Simulation summary

compound, symmetry, functional, V/N [Å³/atom], measured
CsKSn2O3, "R32, no. 155", r2SCAN+rVV10, 23.6, -
KCrBr3, "Pnma, no. 62", DFT-r2SCAN, 28.8, -
NaMn2SbTe, P3m1, r2SCAN+rVV10, 26.4, -
L21 YAg2In, -, DFT (LDA), 19.6, volume 20.66 Å³/atom (diffraction)
Hg2AlPSe2, Cmc21, DFT-HSE06, 25.9, -
NaSr2ReO6, "I4/m, no. 87", DFT-r2SCAN, 13.2, -
VPd2, "Immm, no. 71", optB88-vdW, 14.5, volume 14.18 Å³/atom (diffraction)
AgAlS2, "P3m1, no. 156", DFT-PBE, 18.7, volume 18.14 Å³/atom (diffraction)
CdZnSeTe, "R3m, no. 160", PET-OMat-S (machine-learned potential), 29.7, -
TiMoO2(PO4)2, "C2/c, no. 15", r2SCAN+rVV10, 11.3, -
AgCu3Ni2Sn2, "Pmm2, no. 25", DFT-r2SCAN, 14.3, -
NaGeP, "R3m, no. 160", r2SCAN+rVV10, 21.6, -